First-principles data

Compound	Space group	experiment	Functional	Result
monoclinic Li₄BeH₆	Cc	-	HSE06	calculated lowest direct bandgap 5.89 eV; calculated band gap with SOC 5.67 eV
K2NbH6	P-62m	-	HSE06	calculated lowest direct bandgap 1.19 eV
pyrargyrite (Ag3SbS3)	R3c	band gap 1.84 eV (pyrargyrite, powder, diffuse reflectance spectroscopy)	GW (G₀W₀@r²SCAN)	calculated lowest direct bandgap 2.40 eV; spectral weight of the quasiparticle peak at the VBM 0.76; QP weight at the CBM 0.79; calculated band gap with SOC 1.72 eV; calculated min. direct gap (incl. SOC) 2.25 eV
monoclinic NaSrCrO₄	P2₁/m	-	HSE06	calculated lowest direct bandgap 2.49 eV
orthorhombic GeSi₂	Cmcm	-	HSE06	calculated lowest direct bandgap 1.24 eV; calculated band gap with SOC 0.78 eV
Rb2CuAmCl6	C2/m	-	HSE06	calculated lowest direct bandgap 1.12 eV
antifluorite Mg₂Sn	-	smallest direct gap 1.2 eV	HSE06	calculated lowest direct bandgap 2.05 eV
triclinic C₁₅H₁₉BBr₂Fe	P1̄	-	HSE06	calculated lowest direct bandgap 3.57 eV; calculated band gap with SOC 3.53 eV
orthorhombic TiGe₂N₄	Imma	-	HSE06	calculated lowest direct bandgap 1.00 eV; calculated band gap with SOC 1.00 eV
Fr5BrF4	C2/m	-	HSE06	calculated lowest direct bandgap 5.10 eV; calculated band gap with SOC 4.97 eV; calculated min. direct gap (incl. SOC) 4.97 eV
Hf2SnO6	P21/c	-	r²SCAN+rVV10	calculated lowest direct bandgap 3.83 eV
monoclinic AlSeCl	C2/m	-	HSE06	calculated lowest direct bandgap 4.29 eV; calculated band gap with SOC 4.20 eV
Bi2S2ICl	Pmm2	-	HSE06	calculated lowest direct bandgap 2.05 eV; calculated band gap with SOC 0.96 eV; calculated min. direct gap (incl. SOC) 1.38 eV
monoclinic ZnAl₂As₂Te	Cc	-	HSE06	calculated lowest direct bandgap 2.44 eV
Ra2SrN2	P-3m1	-	HSE06	calculated lowest direct bandgap 0.44 eV; calculated band gap with SOC 0.00 eV
monoclinic K₂SrCeSe₄	P2/m	-	HSE06	calculated lowest direct bandgap 1.93 eV; calculated band gap with SOC 1.58 eV; calculated min. direct gap (incl. SOC) 1.74 eV
monoclinic Ba₂SrMoO₆	P2₁/c	-	HSE06	calculated lowest direct bandgap 3.69 eV; calculated band gap with SOC 3.61 eV
monoclinic As₂TeSeI₂	Pm	-	HSE06	calculated lowest direct bandgap 1.55 eV; calculated band gap with SOC 1.29 eV; calculated min. direct gap (incl. SOC) 1.41 eV
trigonal Cs₂RbI₃	P3̄m1	-	HSE06	calculated lowest direct bandgap 4.95 eV; calculated band gap with SOC 4.61 eV; calculated min. direct gap (incl. SOC) 4.61 eV
monoclinic KReBr₆	C2/c	-	HSE06	calculated lowest direct bandgap 0.64 eV
tetragonal Na₄ThW₄O₁₆	I4₁/a	-	HSE06	calculated lowest direct bandgap 6.23 eV; calculated band gap with SOC 6.17 eV; calculated min. direct gap (incl. SOC) 6.17 eV
C11H18N2O3S2	P-1	-	r²SCAN+rVV10	calculated lowest direct bandgap 3.26 eV
monoclinic LiUI₄Cl₂	C2	-	HSE06	calculated lowest direct bandgap 1.75 eV
rhombohedral BiSb₃Te₆	R3m	BiSb3Te6 (alloy, R-3m): band gap 0.17 eV (FTIR absorption edge)	HSE06+D3	calculated lowest direct bandgap 0.27 eV; calculated band gap with SOC 0.07 eV; calculated density 7.22 g/cc; decomposition energy ΔEd (compound minus competing phases) 1 meV atom⁻¹